Simulation summary

AlPO4 in Cmcm | G0W0@r2SCAN | minimum direct G0W0 band gap (r2SCAN starting point): 9.09 eV | minimum direct gap minus fundamental gap from G0W0 on top of r2SCAN: 0.10 eV
TaVWC2 in R3m | DFT (PBEsol) | density: 12.97 g cm⁻³ | average nearest-neighbor distance: 2.104 Å | lattice constant a: 3.018 Å | unit-cell parameter c: 21.41 Å | mean bond length between the Ta site and its 3 nearest neighbours: 2.137 Å
Ca2GaAlSi2 in P-6m2 | r2SCAN+rVV10 | computed electronic band gap: 0.00 eV
Li2Mg4Hf9N14 in P-3m1, wavelength: 633, thickness: 10 | r2SCAN, for the best-conducting or the mean polarisation | lowest plasmon energy (best-conducting or mean polarization): 1.91 eV
Cu3Sn in Pm-3m | DFT (PBEsol) | cell volume per atom: 13.8 Å³/atom; vs lab value: Cu3Sn (Cmcm): volume 14.28 Å³/atom (293 K, diffraction)
ScUO4 in I4/mcm | r2SCAN meta-GGA | cell volume per atom: 11.8 Å³/atom
MnFeBe4 in P-3m1 | PET-OMat | isochoric thermal pressure coefficient γV (ML potential, 300 K): 5.16 MPa/K
Ge2TeI2 in R-3m | HSE06+D3 | computed direct band gap: 1.52 eV | density: 5.75 g cm⁻³
VF4 in P21/c, 2D slab, 2-layer | r2SCAN+D3(BJ) | cleaving energy: 0.24 J m⁻²
hexagonal LiO in P63/mmc | revPBE+D3 | effective mass of electrons: 0.94 mₑ
ReOs in Pmma | DFT (PBE) | ΔHf: -0.10 eV/atom
Mn2S3O12 in P212121 | a learned potential, quasi-harmonic to first order, on a structure that the potential relaxed and DFT didn't | average linear thermal expansion coefficient at room temperature (machine-learning potential): 11.6 ×10⁻⁶ K⁻¹ | average linear CTE (300–1000 K, MLIP): 13.4 ×10⁻⁶ K⁻¹ | MLIP-predicted mode-averaged Gruneisen parameter at room temperature: 0.76 | thermal pressure coefficient at room temperature from a machine-learning potential: 1.51 MPa/K | axial thermal expansivity along a at room temperature using a machine-learned force field: 15.7 ×10⁻⁶ K⁻¹ | linear thermal expansion coefficient along the b axis at room temperature from a machine-learned potential: 9.5 ×10⁻⁶ K⁻¹
Pb2(C2O4)Cl2 in C2/m | r2SCAN+rVV10 | density: 5.93 g cm⁻³ | decomposition energy ΔEd (compound minus competing phases): 43 meV/atom | cohesion energy: 4.94 eV/atom
Zn2AsPSe6 in P31m | r2SCAN, averaged at 300 K | avg. mh*: 0.58 mₑ
BaRu2Sn2 in Fddd | r2SCAN meta-GGA | density: 7.59 g cm⁻³ | decomposition energy ΔEd (compound minus competing phases): 150 meV/atom | cohesion energy: 4.50 eV/atom | N(EF): 0.12 per eV per atom
Mn2TiRuO6 in R3 | r2SCAN+U | magnetization M: 0.80 μB per atom
K3AuO in Pm-3m, -0.5% biaxial strain in the (001) plane | PBEsol+D3 | cell volume per atom: 26.9 Å³/atom; vs lab value: unstrained K3AuO (Pm-3m): volume 28.78 Å³/atom (diffraction)
L12 LuPt3 in Pm-3m | optB88-vdW | cell volume per atom: 17.0 Å³/atom; vs lab value: volume 16.33 Å³/atom (diffraction)
CrPSe4 in C2/m | HSE06 hybrid DFT | maximum local spin moment: 3.170 Bohr magnetons
zincblende AlP, biaxially strained by +1.2% in the (001) plane | PBEsol on HSE06 bands+SOC | isotropically averaged electron mobility μe at room temperature: 613.7 cm²/Vs | 300 K electron mobility averaged within the strain plane: 772.4 cm²/Vs | out-of-plane electron mobility at room temperature under in-plane strain: 296.2 cm²/Vs | one-third of the trace of the hole mobility tensor at room temperature: 172.3 cm²/Vs | average hole mobility in the strained plane at room temperature: 157.9 cm²/Vs | component of the hole mobility tensor normal to the strained plane at room temperature: 201.2 cm²/Vs; vs lab value: unstrained AlP (F-43m): electron mobility 80 cm²/(V s) (295 K, Hall mobility)
TiHfC2 in P4/mmm | DFT (PBEsol) | cell volume per atom: 11.2 Å³/atom
FeCo2Be in P4/mmm | r2SCAN meta-GGA | shear modulus G: 113 GPa | E: 281 GPa
HfTaSe in P4/nmm | r2SCAN+rVV10 | cell volume per atom: 19.9 Å³/atom
ZrTiSi4 in F222 | r2SCAN meta-GGA | density of electronic states g(E) within roughly 0.2 eV on either side of the Fermi level: 0.330 states/eV per atom
AgMo in Cmme | r2SCAN meta-GGA | cell volume per atom: 16.5 Å³/atom
GdPt2Ge2 in C2/m | r2SCAN meta-GGA | cell volume per atom: 18.6 Å³/atom
EuTaO4 in I41/amd | r2SCAN meta-GGA | density: 7.22 g cm⁻³ | cohesion energy: 6.69 eV/atom
LuNi5 in P6/mmm | r2SCAN meta-GGA | maximum local moment m_max: 0.52 Bohr magnetons | saturation magnetisation μ_0M_s: 0.29 T | abs((N_↑ − N_↓)/(N_↑ + N_↓)) at EF: 52 % | E(lowest non-FM order) − E(FM): 26 meV per magnetic atom
trigonal YOF, P = 5 GPa | SevenNet-0 (machine-learned potential) | lowest zone-centre optic mode frequency (negative when imaginary): 132.9 cm-1
Sc4Se4S in I4/m | DFT (PBEsol) | ΔHf: -1.80 eV/atom
Ag in Fm-3m, (110) slab, 7.1 Å thick film | SCC-DFTB (tight binding) | γ_surf: 1.26 J m⁻²; vs lab value: Ag (Fm-3m): mean surface energy 1.14 J/m² (crystal-vapor)
MnCoIrSi in F-43m | r2SCAN meta-GGA | magnetization M: 1.25 μB per atom